DFT-r2SCAN gives monoclinic Ba3Au2Si4 (C2/m) a B0 of 60 GPa. PBEsol+D3(BJ)+U predicts that rhombohedral SrZnO2 (R-3m) (3 GPa) has a computed min. direct gap of 2.920 eV. When SrZnO2 (Pnma) is measured, the band gap is 3.95 eV (nanostructure, optical absorption edge). DFT-r2SCAN predicts that tetragonal Ti3S (I-4) has a number of electrons in occupied 3d states per Ti atom of 3.1, a normalized first moment of the occupied Ti 3d projected density of states about EF of -1.51 eV, a number of electrons in occupied 3p states per S atom of 4.5 and a normalized first moment of the occupied S 3p projected density of states about EF of -6.32 eV. HSE06 + SOC predicts that the interface of In0.375Al0.375Ga0.25As with GaSb0.375As0.625 on a (001) GaAs0.9375Sb0.0625 substrate has a barrier height for electrons going from In0.375Al0.375Ga0.25As to GaSb0.375As0.625 of 0.065 eV, a barrier height for holes going from In0.375Al0.375Ga0.25As to GaSb0.375As0.625 of -0.590 eV, a computed band gap Eg of In0.375Al0.375Ga0.25As of 1.367 eV and a computed band gap Eg of GaSb0.375As0.625 of 0.843 eV. r²SCAN+U shifted to the HSE06 gap predicts that TlNi3O6 (C2/m) has a computed absorption onset energy minus bandgap of 0.23 eV, a photon energy at which the direct absorption coefficient reaches 10 μm⁻¹ of 2.18 eV, a linear absorption coefficient (direct transitions, 589 nm) of 6.9 per μm and a limiting efficiency of a 0.5-micrometre-thick solar cell based on the direct absorption spectrum of 20.5 %. r²SCAN+U+rVV10 predicts that CuFeRh2O5 (P-6m2) has a resultant moment per magnetic site with spin orientations relaxed of 0.00 μ_B. DFT-r2SCAN predicts that tetragonal Fr2CaCl4 (I4/mmm) has a crystallographic density Dx of 4.036 g cm⁻³, an average nearest-neighbour interatomic distance of 2.955 Å, a lattice constant a of 5.409 Å, a c-axis lattice parameter of 17.66 Å and a mean distance d_avg of the 6 nearest atoms from the Ca site of 2.713 Å. r²SCAN+U predicts that monoclinic W4O4(PO4)5 (Cc) has a modulus of rigidity (G) of 34.5 GPa, a Young's modulus of 85.6 GPa, a Poisson's ratio (μ) of 0.24, a crystallographic density Dx of 4.44 g cm⁻³, a bulk modulus B of 52.3 GPa and a universal anisotropy index A^U of 1.5. DFT-PBEsol gives cubic CsK2P (Fm-3m) a computed VBM–CBM gap of 1.2 eV. rSCAN gives Mg2Pt6B (Fm-3m) an atomic volume of 15 A^3/atom. mBJ predicts that Mg2CdZnSe4 (R3m) (on the lattice of Mg2CdZnS4) has a computed VBM–CBM gap of 2.9 eV. r²SCAN with hybrid band edges predicts that amorphous Ti0.9B0.1O1.95 on GaN (remark: a learned potential made the glass) has a valence band discontinuity (barrier for holes) of 0.983 eV. DFT-r2SCAN predicts that orthorhombic LiGaOS (Pmc2_1) has an enthalpy of formation of -1.7 eV per atom. r²SCAN+rVV10 gives amorphous In2O3-ZnO-SnO2 (molar ratio 24.2:44.7:31.1) (remark: a learned potential made the glass) an isochoric specific heat capacity from harmonic phonons at 100 K of 0.182 J/(g K), an isochoric specific heat capacity from harmonic phonons at 150 K of 0.261 J/(g K), an isochoric specific heat capacity from harmonic phonons at 200 K of 0.322 J/(g K), an isochoric specific heat capacity from harmonic phonons at 250 K of 0.366 J/(g K), an isochoric specific heat capacity from harmonic phonons at room temperature of 0.397 J/(g K) and an isochoric specific heat capacity from harmonic phonons at 400 K of 0.436 J/(g K). r²SCAN+U shifted to the HSE06 gap gives triclinic Cu2Co(AsO4)2 (P-1) a photon energy at which the direct absorption coefficient reaches 1 μm⁻¹ of 3.61 eV, a computed absorption onset energy minus bandgap of 0.20 eV, a photon energy at which the direct absorption coefficient reaches 10 μm⁻¹ of 3.83 eV, a linear absorption coefficient (direct transitions, 589 nm) of 0.00 per μm and a limiting efficiency of a 0.5-micrometre-thick solar cell based on the direct absorption spectrum of 0.8 %. r²SCAN with HSE06 band edges gives N at the O position (NO) in α-BaSn(PO4)2 (8j position, fractional coordinates 0.02, 0.26, 0.31, at the defect's most favourable allowed chemical potentials) an energy of defect formation with the Fermi level at the gap centre of 2.38 eV. DFT-HSE06 gives trigonal Ba3Fe2InO8 (P-3m1) a computed minimum vertical gap between the valence and conduction bands of 0.29 eV. r²SCAN+U shifted to the HSE06 gap predicts that tetragonal KTl2Ni2F7 (I4/mmm) has a real part of the refractive index at 589 nm with the electric field perpendicular to c of 1.80 and a nc(589 nm) of 1.78. r²SCAN+rVV10 gives Fm-3m Au(111) on Pm-3m TiTc(111) an ideal work of separation (W_sep) of 3.58 J/m2, a minimum interfacial distance of 2.62 Å and a CPD of 1.42 eV. DFT-PBEsol gives trigonal LiLa3Mg2Ag3As6 (P31m) a total magnetic moment per atom of 0.0 μ_B/atom. HSE06 + SOC predicts that tetragonal Ba4BiSbO (I4mm) has an a-axis electrical conductivity per relaxation time σ/τ of the undoped material at 600 K of 0.0044 ×10¹⁸ per Ω m s, an a-axis electrical conductivity per relaxation time σ/τ of the undoped material at 900 K of 0.074 ×10¹⁸ per Ω m s, an intrinsic electrical conductivity in the c direction divided by the relaxation time at 600 K of 0.00065 ×10¹⁸ per Ω m s and an intrinsic electrical conductivity in the c direction divided by the relaxation time at 900 K of 0.011 ×10¹⁸ per Ω m s. PET-OMat-S (machine-learned potential) predicts that Mg3Cu2Zn (Cmmm) has an atomic volume of 16 A^3/atom. r²SCAN+rVV10 gives monoclinic AuTe2F (Cm) a computed band gap with SOC of 0.00 eV. HSE06 + SOC predicts that electrons in Ga2Te3 (I41md) has a maximum power factor divided by relaxation time at room temperature with a Seebeck coefficient magnitude of at least 100 μV/K of 11 ×10¹⁰ W/(m K² s).